NbVMo4 (space group P21/m) was studied in PBEsol, where its cell volume per atom equals 15.2 Å³ per atom. Within r2SCAN+rVV10, MnSe2 (space group R-3m) is found to have a cell volume per atom of 21.5 Å³ per atom. In experiments on MnSe2 (Pa-3), the volume is 22.02 Å³/atom (diffraction). Within PBEsol, K$_2$BaCd$_2$Te$_4$ (space group C2/m) is found to have a cell volume per atom of 37.6 Å³ per atom. Within r2SCAN+U, YFeSbO$_6$ (space group P312) is found to have a cell volume per atom of 12.4 Å³ per atom. Within r2SCAN+D3(BJ), ordered Mg$_{0.5}$Hg$_{0.25}$Zn$_{0.25}$S (space group P3m1) (at 4 gigapascals) is found to have a cell volume per atom of 21.1 Å³ per atom. Within MACE-MPA-0 (machine-learned potential), In3TiSn2O6 (space group C2/m) (C2/m order with 56% unlike pairs) is found to have a cell volume per atom of 15.9 Å³ per atom. MgZrRuRh (space group P-42m) was studied in r2SCAN+rVV10, where its cell volume per atom equals 15.9 Å³ per atom. Li$_2$SnTe$_2$ (space group Pnma) was studied in r2SCAN+rVV10, where its cell volume per atom equals 27.1 Å³ per atom. Within r2SCAN, Sc$_6$In$_5$Al (space group Cmmm) is found to have a cell volume per atom of 21.8 Å³ per atom. Within GFN1-xTB (tight binding), CoPtNi$_6$Si$_8$ (space group Pm) (-2% (001) biaxial strain) (remark: doubtful: it relaxed to a cell whose proportions differ from the given one's by over 8%) is found to have a cell volume per atom of 13.7 Å³ per atom. HgTe (space group Pmma) was studied in r2SCAN+rVV10, where its cell volume per atom equals 35.1 Å³ per atom. In the lab, HgTe (F-43m) shows a volume of 34.01 Å³/atom (diffraction). Y$_3$U$_2$O$_{10}$ (space group C2/m) was studied in r2SCAN, where its cell volume per atom equals 12.6 Å³ per atom.